First-principles data

When bcc Li is calculated with optB88-vdW, the atomic volume is 20.1 Å^3/atom. In experiments on Li (Im-3m), the volume is 21.05 Å³/atom (20 K, diffraction).